Simulation summary

CdS2O3·2H2O (space group P21/c) was studied in r2SCAN+rVV10, where its elastic constant (C44) equals 13.6 GPa, its elastic constant (C55) equals 8.4 GPa, its elastic constant (C66) equals 9.1 GPa, its elastic constant (C15) equals -4.2 GPa, its elastic constant (C25) equals -0.7 GPa and its elastic constant (C35) equals -1.8 GPa.
ordered Sn0.75Ge0.25O2 (space group Pmmm, #47) (-0.5% biaxial strain parallel to (010)) was studied in rigid-ion Morse (force field), where its energy relative to the unstrained cell equals 0.908 meV/atom and its mean in-plane stress, positive in tension equals -2.575 GPa.
Ga5La3O12 (space group Ia-3d, #230) was studied in MPB, on r2SCAN with the gap of HSE06, where its shortest wavelength at which a waveguide's dispersion is anomalous equals 576 nm.
HfNi5 (space group Cmmm) (-3% biaxial strain in the (100) plane) was studied in DFT-PBEsol (remark: without LO-TO splitting), where its highest zone-center phonon equals 286 cm⁻¹.
C7H8N2OS (space group P21/c, #14) was studied in r2SCAN+rVV10, where its quadrupole coupling size (S) equals 28.0 MHz and its highest NQR line (S) equals 14.7 MHz.
a (211)-oriented Ir4HfMg3 surface (space group Im-3m, #229) was studied in DFT-r2SCAN, where its surface energy equals 2.37 J/m².
Within DFT-r2SCAN, La3AuAl3Ge2 (space group P-62m) is found to have a states at Fermi level with spin-orbit coupling of 0.48 per eV per atom.
Within r2SCAN+rVV10 with HSE06 band edges, Te on I's site in alpha-ZrI2 (space group P21/m) (site 2e at 0.95 0.25 0.65) is found to have an emission width at 300 K (hole capture at charge -1) of 0.17 eV.
Within r2SCAN shifted to the HSE06 gap, K2NaN3H6 (space group P42/m, #84) is found to have a refractive index at 589 nm (across c) of 1.59 and a refractive index at 589 nm (along c) of 1.58.
Within DFT-r2SCAN, GaCo2CrC (space group P4/mmm, #123) is found to have an interband ε2 (3 eV) of 11 and an interband ε2 (5 eV) of 13.
Within r2SCAN+SOC, conduction electrons in langasite-type NbGa3Ba3Si2O14 is found to have a Seebeck coefficient at 900 K (doping 1e+18 per cm³) of -741 μV/K, a Seebeck coefficient at 900 K (doping 1e+19 per cm³) of -543 μV/K, a Seebeck coefficient at 900 K (doping 1e+20 per cm³) of -345 μV/K and a Seebeck coefficient at 900 K (doping 1e+21 per cm³) of -151 μV/K.
Within DFT-r2SCAN, W5PuLa12O36 (space group P-1, #2) is found to have a formation energy of -3.22 eV per atom.
Within DFT-PBEsol, KRbZrClI3Br2 (space group P1) is found to have a mean electronic relative permittivity of 3.993 and a long-wavelength refractive index (mean over directions) of 1.998.
Oxygen replacing antimony (OSb) in AgBa2Sb (space group Fm-3m, #225) (in the growth limit that most favours this defect) was studied in r2SCAN+rVV10 with HSE06 band edges, where its formation energy with Fermi level at valence band top (charge +1) equals 2.19 eV and its formation energy with Fermi level at valence band top (charge 0) equals 2.41 eV.
Sb2S3O12 (space group P21/c, #14) was studied in DFT-r2SCAN, where its mean Bader charge (Sb) equals 2.19 e, its mean Bader charge (S) equals 4.07 e and its mean Bader charge (O) equals -1.38 e.
Within a dielectric-dependent hybrid+SOC, the β-(AlxGa1−x)2O3 (x = 0.25)–β-Al0.25In0.25Ga1.5O3 heterointerface, pseudomorphic on β-AlIn0.25Ga0.75O3(001) is found to have an electron barrier from the first layer into the second of -0.368 eV, a theoretical first layer's gap of 5.475 eV and a theoretical second layer's gap of 5.080 eV.
Within DFT-r2SCAN, Ti4PtIn (space group C2/m) is found to have a reflectance (450 nm) of 51 %, a reflectance (550 nm) of 55 %, a reflectance (633 nm) of 56 % and a reflectance (650 nm) of 56 %.
HgSbOSe (space group C2, #5) was studied in DFT-r2SCAN, where its lowest optical phonon at the zone centre (negative if imaginary) equals 10.35 cm⁻¹ and its long-wavelength refractive index (mean over directions) equals 2.909.
Within DFT-r2SCAN, RbAu(SO4)2 (space group P-1) is found to have an electron Frohlich coupling of 10.5, a hole Frohlich coupling of 6.70 and a mean longitudinal polar phonon of 34 meV.
Within r2SCAN+rVV10 shifted to the HSE06 gap, InKFr2Cl6 (space group Fm-3m, #225) is found to have an onset of direct absorption at 10 per μm of 5.98 eV, a direct absorption at 589 nm of 0.00 per μm and an efficiency of an ideal solar cell 0.5 μm thick by direct absorption of 0.0 %.
Measurements on Fe2B2O5 (P-1) find a = 3.239, b = 6.168, c = 9.387 Å (single crystal, single-crystal X-ray diffraction, on the paper's own axes). Fe2B2O5 (space group P-1) was studied in r2SCAN+U, where its lattice constant a equals 3.265 Å, its lattice constant b equals 6.134 Å, its lattice constant c equals 9.395 Å, its cell angle α equals 104.11 degrees, its cell angle β equals 90.67 degrees and its cell angle γ equals 91.83 degrees.
Within DFT-r2SCAN, Ag7Pd5 (space group C2/m, #12) is found to have a plasma frequency of 5.70 eV, a rms Fermi velocity of 8.34 ×10⁵ m/s, a resistivity times mean free path of 12.9 ×10⁻¹⁶ Ω m², a lowest plasma frequency of 5.15 eV, a highest plasma frequency of 6.36 eV and a resistivity times mean free path along best axis of 9.70 ×10⁻¹⁶ Ω m².
Within DFT-r2SCAN, YAgS2 (space group Pnma) is found to have a shear modulus of 25.4 GPa, a Young's modulus of 66.9 GPa, a Poisson ratio of 0.32, a density of 4.75 g/cm³, a hydrostatic bulk modulus of 60.5 GPa and a universal anisotropy index of 0.17.
C4H4N2 (space group P21/c, #14) was studied in r2SCAN+rVV10, where its formation energy equals 0.06 eV per atom.
Fm-3m BaO(100) on Ibam Na3AgO2(001) was studied in r2SCAN+rVV10 with HSE06 band edges, where its valence offset (film less substrate) equals -0.405 eV and its conduction offset (film less substrate) equals 0.527 eV.
BiAg3S3 (space group P21/c, #14) was studied in DFT-r2SCAN, where its energy above hull equals 5 meV/atom, its cohesive energy equals 3.05 eV/atom, its density equals 6.67 g/cm³ and its formation energy with spin-orbit coupling equals -0.194 eV/atom.
Within r2SCAN+U, α-Sr2VO4 (space group I4/mmm) is found to have a mean Bader basin volume (Sr) of 16.3 Å³, a mean Bader basin volume (V) of 6.7 Å³ and a mean Bader basin volume (O) of 13.6 Å³.
a (101)-oriented Ru2YGe2 surface (space group I4/mmm, #139) (top layer Ge, then Ru) was studied in DFT-r2SCAN, where its tensile surface stress averaged over directions equals 1.9 N/m.
In the lab, SiC (phase not stated) shows a bulk modulus of 224 GPa. Within DFT-r2SCAN, 21R-SiC (space group R3m) is found to have a highest mode slope of 4.5 cm-1/GPa, a highest mode Gruneisen parameter of 1.07, a least Gruneisen parameter of modes from 50 cm-1 of -0.03 and a bulk modulus of 228 GPa.
CeCsGeSe4 (space group P21, #4) was studied in r2SCAN+rVV10, where its site moments (Ce) equals 1.01 μB.
WZnN2 (space group P63mc, #186) was studied in DFT-r2SCAN, where its volume equals 10.6 Å³ per atom.
Within r2SCAN+U, VNpRbO6 (space group C2, #5) is found to have a magnetisation of 0.069 T.